Crystal	Symmetry	System	Theory	Remark	Result	measured
MoNi2Pd	Pmmm, No. 47	-	r²SCAN	-	L* (CIELAB colour) 85; a* -1; CIELAB b* -3; metric chroma C*_ab 3	-
K3LiPb2O6	C2/m	-	r²SCAN	-	Li-site V_zz 0.072 ×10²¹ V/m²; Li-site field-gradient asymmetry parameter 0.60; Li NQCC (absolute value) 0.070 MHz; highest ν_NQR(Li) 0.037 MHz; Pb-site V_zz 9.85 ×10²¹ V/m²; Pb-site field-gradient asymmetry parameter 0.12	-
SrCaNBr	R3m, No. 160	-	r²SCAN	-	closest Ca–N contact distance 2.50 Å; closest Sr–N contact distance 2.59 Å; closest Ca–Br contact distance 3.10 Å	-
MgO	-	N-Ga pair (N_O–Ga_Mg)	r²SCAN	-	binding energy of the complex for Ga_Mg⁺¹ + N_O⁺¹ → (Ga_Mg–N_O)⁺² (positive means attraction) -0.31 eV; binding energy of the complex for Ga_Mg⁺¹ + N_O⁰ → (Ga_Mg–N_O)⁺¹ (positive means attraction) 0.35 eV; binding energy of the complex for Ga_Mg⁺¹ + N_O⁻¹ → (Ga_Mg–N_O)⁰ (positive means attraction) 1.21 eV; binding energy of the complex for Ga_Mg⁻¹ + N_O⁻¹ → (Ga_Mg–N_O)⁻² (positive means attraction) -0.11 eV	-
Pd4Pt2Zn	C2/m, No. 12	-	r²SCAN	-	average interband dielectric loss factor ε″ over the 800–2500 nm band 77	-
Li2LaTa2O7	I4/mmm, No. 139	-	r²SCAN	-	bulk elastic modulus 115 GPa	-
amorphous Ti79Pb21 oxide	-	-	r²SCAN+rVV10	a learned potential made the glass; this method failed its lab check; its conductivities tend to be low	κ_AF at 600 K 1.08 W/(m K)	-
Ca3IrGa3Ge2	P-62m	-	r²SCAN	-	mean Bader atomic volume of calcium 13.4 Å3; mean Bader atomic volume of iridium 27.3 Å3; mean Bader atomic volume of gallium 18.4 Å3; mean Bader atomic volume of germanium 28.7 Å3	-
P3_121 Te(10-10)/P4_2/nmc ZrO2(001)	-	-	r²SCAN+rVV10	-	work of separation (WoS) 0.319 J m⁻²; shortest nearest-neighbour distance across the interface 2.90 Å; interface dipole Δ -0.391 eV	-
BiAsO4	P2_1/c, No. 14	-	r²SCAN	-	ε_elec from r2SCAN 4.59	-
PbIBr	Pnma, No. 62	H interstitial defect (H_i), at the allowed chemical potentials that minimize its formation energy	r²SCAN+rVV10 with HSE06 band edges	-	E_f(q = +1, E_F = E_VBM) 0.09 eV; E_f(q = 0, E_F = E_VBM) 2.76 eV; E_f(q = -1, E_F = E_VBM) 4.07 eV	-
Ti8Ru3Pd	P4/mmm, No. 123	neutral Ti vacancy (V_Ti) (site 3 of 4), 48-atom supercell, referenced to the pure elements	GGA-PBEsol	-	E_form 3.6 eV	-
LiScAuGa	F-43m, No. 216	-	GGA-PBEsol	-	lowest optical phonon frequency at Γ (imaginary shown as negative) 145.0 cm^-1; direction-averaged optical dielectric constant 20.33; long-wavelength index of refraction (isotropic average) 4.508; n_e − n_o 0.000	-
HoPtSb	F-43m, No. 216	evaluated at temperature T = 300 K	r²SCAN	-	third-order force as a percentage of the second-order force for classical thermal displacements 16; percentage share of four-phonon interactions in the scattering of heat-conducting phonons 8; percent of lattice heat conduction due to interband phonon tunneling 1	-
NaLa20Ag3S32	I-4, No. 82	-	r²SCANh	-	atomic volume 24 A^3/atom	-
Ta2HfAsP2	Amm2	on the lattice of Ta2NbAsP2	HSE06	-	computed energy band gap 0.0 eV	-
NdMnB4	Pbam	-	r²SCAN	-	C44 166 GPa; C55 168 GPa; C66 181 GPa	-
Na2InGaS4	I-4	-	MACE-MPA-0 (machine-learned potential)	-	lowest optical phonon frequency at Γ (imaginary shown as negative) 87.57 cm^-1	-
Sr4Bi2O	I4mm, No. 107	-	r²SCAN+rVV10	-	modulus of rigidity (G) 27 GPa; Young's modulus E 65 GPa	-
ZnTe	F-43m	-	r²SCAN+rVV10	-	atomic volume 28 A^3/atom	volume = 28.22 Å³/atom (diffraction)
Bi3InMo2O12	C2/c	Mo on In's site, in the growth that favours it most	r²SCAN with HSE06 band edges	-	energy of defect formation with the Fermi level at the gap centre -0.93 eV	-
PdCuSi	P4/nmm, No. 129	-	r²SCAN	-	mean Bader atomic volume of palladium 16.6 Å3; mean Bader atomic volume of copper 11.2 Å3; mean Bader atomic volume of silicon 12.3 Å3	-
P-6m2 LiPd(0001)/P-3m1 Ge2Sb2Te5(0001)	-	-	r²SCAN+rVV10	this method failed a lab check: work of separation	work of separation (WoS) 1.16 J m⁻²	-
C6H11Cl13N2Zn6	C2, No. 5	-	r²SCAN+rVV10 shifted to the HSE06 gap	-	optical absorption edge at 1 μm⁻¹ (direct transitions only) 5.60 eV; computed absorption onset energy minus bandgap 0.38 eV; optical absorption edge at 10 μm⁻¹ (direct transitions only) 5.93 eV; α_dir(589 nm) 0.00 per μm; ideal solar conversion efficiency of a 0.5 micron thick PV cell without phonon-assisted absorption 0.0 %	-
Pd2Zn3In	P6/mmm	-	r²SCAN	metallic, and in good metals electrons carry most of the heat	K/G 3.68; longitudinal acoustic velocity 4.20 km s⁻¹; shear wave velocity 1.88 km s⁻¹; average elastic wave velocity v_m 2.12 km s⁻¹; characteristic Debye temperature Θ 249 K; κ_min 0.69 W/(m K)	-
C16H8F4I2N2O2	P-1, No. 2	-	r²SCAN+rVV10	-	closest C–H contact distance 1.08 Å; closest O–N contact distance 1.29 Å; closest C–F contact distance 1.34 Å; NN C–C separation 1.37 Å; closest C–I contact distance 2.09 Å	-
LaAu2Ge2	I4/mmm, No. 139	-	WC	-	atomic volume 21 A^3/atom	-
Sc2PuS4	Cmcm	-	r²SCAN	-	g(E_F) 0.43 per eV per atom	-
ordered CaHf0.5Zr0.5Sb2	P2/m, No. 10	-	LAK	doubtful: it includes the strain energy of another functional's geometry	formation energy per atom -0.8 eV/atom	-
MgSc2O4	Fd-3m, No. 227	holes	r²SCAN + SOC	-	thermoelectric power at 900 K and a carrier density of 1e+18 cm⁻³ 882 μV/K; thermoelectric power at 900 K and a carrier density of 1e+19 cm⁻³ 684 μV/K; thermoelectric power at 900 K and a carrier density of 1e+20 cm⁻³ 486 μV/K; thermoelectric power at 900 K and a carrier density of 1e+21 cm⁻³ 289 μV/K	-
MnAu3In	P2_1/m, No. 11	-	r²SCAN	-	net magnetic moment μ 0.0 μB per atom	-
In5NP3As	Imm2	-2% uniaxial strain along [100]	GGA-PBEsol	-	lowest optical phonon frequency at Γ (imaginary shown as negative) 42.37 cm^-1	-